r²SCAN run on hexagonal HfPdGe [P-62m, hexagonal] finished: crystallographic density D_x = 11.75 g/cm³, ΔE vs. competing phases = 37 meV per atom, cohesive energy of the solid = 5.60 eV per atom, DOS at the Fermi level = 0.24 per eV per atom
r²SCAN run on tetragonal Zr2Ti2GeSi [P4mm, tetragonal] finished: slope of ln(magnetic moment) vs. ln(volume) = 1.48, bulk modulus −V(∂P/∂V) = 133 GPa
r²SCAN run on V2Mn2C [P4/nmm] finished: cell volume per atom = 11.7 Å3/atom
r2SCAN+rVV10 run on monoclinic NiMnF8 [P2/c, monoclinic] finished: magnetic moment per atom = 0.00 Bohr magnetons per atom
r2SCAN+rVV10 run on monoclinic CsYP2Se7 [C2, monoclinic] finished: calculated direct band gap = 1.56 eV
r2SCAN+rVV10 run on tetragonal Cs2CaMgP2 [P-4m2, tetragonal] finished: electric field gradient (EFG) V_zz at phosphorus nuclei = -4.90 ×10²¹ V/m², asymmetry parameter of the electric field gradient at P = 0.69
r²SCAN run on hexagonal Ta4CN3 [P63/mmc, hexagonal] finished: crystallographic density D_x = 14.84 g/cm³, cohesive energy of the solid = 7.80 eV per atom, DOS at the Fermi level = 0.361 per eV per atom
r²SCAN run on (11-20) rhombohedral Ag6CoF12 surface [R-3, rhombohedral], terminated by Ag over F finished: surface energy = 0.37 J/m2
PBEsol+DMFT run on cubic Hf2MnIr [Fm-3m, cubic], Co_Ir defect, substitution level 1/8 finished: largest persistent d-electron local moment in the paramagnet = 0.613 μ_B, largest unscreened (instantaneous) d-shell local moment = 1.751 μ_B
r²SCAN run on orthorhombic CaAgZn [Pnma, orthorhombic] finished: absorption cross section per particle volume (C_abs/V) for a small sphere immersed in water, 400 to 700 nm = 25 μm²/μm³, absorption cross section per particle volume (C_abs/V) for a small sphere immersed in water, 700 to 1350 nm = 5.0 μm²/μm³
GAM run on rhombohedral CdB2SiO6 [R-3, rhombohedral] finished: m_h* (harmonic average over directions) = 1.868 m_e
r2SCAN+rVV10 run on alpha-SnSe [Pnma], neutral Se vacancy, Se-rich finished: formation energy before geometry optimization = 2.81 eV, change in total magnetic moment = 0.0 μ_B
r²SCAN run on orthorhombic Na3POS3 [Cmc21, orthorhombic] finished: elastic constant C44 = 12.5 GPa, elastic constant C55 = 16.3 GPa, elastic constant C66 = 8.6 GPa
r²SCAN run on tetragonal Fe2Pt3Al [P4/mmm, tetragonal], elements: metals finished: lowest antisite pair formation energy = -0.23 eV
r²SCAN run on rhombohedral Ag2GeTeO6 [R3, rhombohedral] finished: cell volume per atom = 12.9 Å3/atom
r2SCAN+U run on orthorhombic ZnGaCrO4 [Imma, orthorhombic] finished: Zn 3d electron count per atom (filled states) = 9.9, mean energy of the filled zinc 3d states measured from the valence band edge = -4.76 eV, Ga 4s electron count per atom (filled states) = 0.5, mean energy of the filled gallium 4s states measured from the valence band edge = -6.15 eV, Ga 4p electron count per atom (filled states) = 0.7, mean energy of the filled gallium 4p states measured from the valence band edge = -4.49 eV
r²SCAN run on orthorhombic Sc2ZrIr3 [Cmmm, orthorhombic] finished: unscreened plasma frequency = 5.19 eV, √⟨v_F²⟩ = 7.24 ×10⁵ m/s, bulk resistivity × electron mean free path = 14.0 ×10⁻¹⁶ Ω m², lowest plasma frequency ω_p = 3.48 eV, largest intraband plasma frequency = 7.42 eV, electrical resistivity times electron mean free path (ρ·λ) for transport along the best axis = 6.85 ×10⁻¹⁶ Ω m²
r2SCAN shifted to the HSE06 gap + spin-orbit coupling run on tetragonal HgBeTe2 [I-42d, tetragonal] finished: calculated onset–gap separation (E_onset − E_gap) = 0.20 eV, direct absorption edge (α = 10 μm⁻¹) = 2.50 eV, direct absorption coefficient at 589 nm = 3.1 per μm, ideal solar cell efficiency for a 0.5 μm thick absorber with direct absorption only = 25.4 %
r²SCAN run on orthorhombic HoPt [Cmcm, orthorhombic] finished: cell volume per atom = 21.6 Å3/atom
r²SCAN run on hexagonal CaAuIn [P-62m, hexagonal] finished: E_f = -0.76 eV per atom
r2SCAN+rVV10 run on (100) defect chalcopyrite ZnAl2Te4 surface (remark: about 0.4 eV less on a face of like energy) finished: E_vac − E_CBM (semilocal DFT) = 4.05 eV, surface ionisation potential from a semi-local functional = 6.12 eV
r2SCAN with HSE06 band edges run on rhombohedral Ba3Sc4O9 [R-3m, rhombohedral], Fe_Sc defect, 6c site at fractional coordinates (0, 0, 0.28), growth optimized for forming this defect (remark: further charges may be stable) finished: defect formation energy ΔH_D,q (q = 0, E_F = E_V) = 0.56 eV, defect formation energy ΔH_D,q (q = -1, E_F = E_V) = 3.98 eV
r2SCAN+rVV10 run on PtS2O6F2 [P-3] finished: distance to the convex hull = 79 meV per atom, cohesive energy of the solid = 4.06 eV per atom, crystallographic density D_x = 4.34 g/cm³, formation energy per atom including spin-orbit coupling = -1.225 eV per atom
r2SCAN+rVV10 run on Nb5Se4 (110)/BaSiF6 (10-10) interface (remark: this method failed a lab check: work of separation) finished: interface separation energy = 0.36 J/m2
r²SCAN run on Ti2MoCo [Fm-3m] finished: elastic constant C11 = 317 GPa, elastic constant C12 = 98.8 GPa, elastic constant C44 = 58.4 GPa
optB88-vdW run on bismuthinite (Bi2S3) [Pnma, orthorhombic] finished: incompressibility = 35 GPa; vs experimental value: bulk modulus 36.6 GPa (pressure-volume equation of state)
DD-RSH-CAM run on monoclinic ordered Sc0.125Al0.875N [Cm, monoclinic], Al_N defect, 4b position, fractional coordinates 0.03, 0.26, 0.18 (remark: further charges may be stable) finished: zero-phonon transition energy for hole capture by the q = +2 defect = 3.18 eV, relaxation energy for hole capture in charge state +2 = 0.77 eV, average phonon energy for hole capture in charge state +2 = 71 meV, Huang–Rhys factor S (lower bound, hole capture, q = +2) = 10.8, classical hole capture barrier (q = +2) = 1.90 eV, emission peak energy for radiative hole capture in charge state +2 = 2.41 eV
r²SCAN run on orthorhombic Sr3Au9Sn2 [Immm, orthorhombic] finished: N_4d(E_F) of Sr in states/(eV·Sr atom) = 0.30, N_5d(E_F) of Au in states/(eV·Au atom) = 0.063, N_5s(E_F) of Sn in states/(eV·Sn atom) = 0.067, N_5p(E_F) of Sn in states/(eV·Sn atom) = 0.48
r²SCAN run on trigonal Ag2LiRhH6 [P-3m1, trigonal] finished: conduction-band effective mass = 0.48 m_e
HSE06 run on ScInS3 [P21/m] finished: calculated energy band gap of an isolated layer = 2.89 eV
r2SCAN+rVV10 run on TaS2 [C2/m] finished: reflectance at a wavelength of 450 nm = 29 %, reflectance at a wavelength of 550 nm = 46 %, reflectance at a wavelength of 633 nm = 48 %, reflectance at a wavelength of 650 nm = 48 %
HSE06 run on monoclinic Cd2Sn2SbP3 [C2, monoclinic] finished: cell volume per atom = 27.6 Å3/atom